1. cubic TiSnF₆ in Fm-3m, lattice parameters set to SnHfF₆ values: DFT (PBEsol) calculated direct gap E_g,dir 3.274 eV
2. monoclinic C₅H₁₁NNiO₇S in P2₁: r2SCAN+rVV10 elastic tensor component C46 -2.2 GPa
3. (10-11)-oriented trigonal TiMn₂O₆ surface in P-31m, outermost layer O, subsurface O and Mn, from the bulk band edges: HSE06 hybrid DFT valence band maximum below the vacuum level 8.36 eV
4. rhombohedral Ca₄N₂ClF in R-3m: r2SCAN meta-GGA mean Bader charge on calcium atoms 1.45 e, mean Bader charge on nitrogen atoms -2.02 e, mean Bader charge on chlorine atoms -0.86 e, mean Bader charge on fluorine atoms -0.91 e
5. cubic AlIrZrMg in F-43m: DFT (PBEsol) cell volume per atom 16.3 Å³ per atom
6. monoclinic Ga₂Au₂Ag₅ in C2/m: r2SCAN meta-GGA elastic tensor component C46 5.0 GPa
7. ML arsenene contacted by Ta₂Se: r2SCAN+rVV10 W_ad (unrelaxed) 0.311 J m⁻², interlayer spacing at the contact 3.328 angstrom, WF of the contact 3.779 eV, change in E_vac after adding the 2D layer 0.269 eV
8. orthorhombic Gd₂Si₂O₇ in Pnma: r2SCAN meta-GGA hull distance 0.0 meV atom⁻¹, atomization energy per atom 6.83 eV per atom, density 5.51 g/cm^3; vs lab value: Gd2Si2O7 (phase not stated): density = 5.34 g/cm³
9. tetragonal HgK₂SiSe₄ in I-42m, +1.2% [001] uniaxial strain: vdW-DF2 calculated band gap 1.18 eV
10. triclinic C₇H₁₁O₁₅S₂Sc₃ in P-1: r2SCAN+rVV10 formation energy from the elements -1.43 eV per atom
11. Ni3TeSe in P21/m: r2SCAN meta-GGA resistivity × MFP, worst axis 26.5 ×10⁻¹⁶ Ω m²
12. monoclinic MoLa₂O₆ in P2₁/c, neutral Mo antisite on the La site, 36-site supercell: HSEsol calculated largest energy gap near the Fermi level 1.799 eV, calculated energy gap between occupied and unoccupied states 1.605 eV, cell spin magnetic moment 3 Bohr magnetons, largest single-site spin moment (m_max) 1.831 Bohr magnetons; vs lab value: undoped MoLa2O6 (I-42m): band gap = 3.65 eV (powder, absorption edge from reflection spectrum)
13. omega-phase Zr: r2SCAN meta-GGA DOS near E_F (about ±0.2 eV) 0.913 states/eV per atom, avg. Fermi velocity v_F 3.370 10⁵ m/s, orientationally averaged unscreened plasma frequency 3.932 eV, basal-plane Drude plasma energy ħω_p 3.911 eV, Drude plasma energy ħω_p along the c axis 3.974 eV, ρ × λ (directional average) 13.78 10⁻¹⁶ Ω m²
14. rhombohedral Au₁₂Pd₅Ca₂ in R-3m: r2SCAN meta-GGA EFG tensor eigenvalue V_zz for Ca 0.59 ×10²¹ V/m², Ca-site field-gradient asymmetry parameter 0.00, magnitude of the Ca quadrupole coupling constant 0.584 MHz, max. NQR freq. (Ca) 0.125 MHz
15. La6InSn2 in P-62m, (10-10) surface, 15.0 Å film: r2SCAN meta-GGA surface formation energy 0.85 J m⁻²
16. rhombohedral Am₄SmSe₅ in R-3m: r2SCAN+rVV10 formation energy from the elements -2.12 eV per atom
17. hexagonal SnAgTm in P-62m: r2SCAN meta-GGA dip position in the reflection spectrum 630 nm, dip reflectance 48 %
18. monoclinic InZnCsI₄ in P2₁/m: r2SCAN+rVV10 formation energy from the elements -0.96 eV per atom
19. monoclinic SbTeSe₃ in P2₁/m: r2SCAN+rVV10 EFG tensor eigenvalue V_zz for Sb -6.72 ×10²¹ V/m², Sb-site field-gradient asymmetry parameter 0.22, magnitude of the Sb quadrupole coupling constant 88.2 MHz, max. NQR freq. (Sb) 26.2 MHz, EFG tensor eigenvalue V_zz for Te 24.1 ×10²¹ V/m², Te-site field-gradient asymmetry parameter 0.51
20. Cs3Ag2SrBr9 in P-3m1: r2SCAN+rVV10 resistivity × MFP, worst axis 210 ×10⁻¹⁶ Ω m²
21. tetragonal TiHfBa₂O₆ in P4mm, T/K = 600: r2SCAN meta-GGA intragrain lattice thermal conductivity along a for a grain size of 100 nm 2.9 W/m·K, phonon thermal conductivity in the b direction inside one 100 nm grain 2.9 W/m·K, c-axis lattice thermal conductivity of a single 100 nm grain 2.8 W/m·K
22. AlSiSe in R-3m: HSE06 hybrid DFT calculated band gap 1.76 eV
23. KZnP in P63/mmc: r2SCAN meta-GGA frequency of the most intense IR-active phonon 323 1/cm, absolute infrared intensity of the most intense band 734 km/mol, sum of IR intensities 884 km/mol, highest polar LO phonon frequency 368 1/cm
24. C4H14CdCl2N2O5S in P21: r2SCAN+rVV10 hull distance 116 meV atom⁻¹, atomization energy per atom 3.96 eV per atom, density 2.26 g/cm^3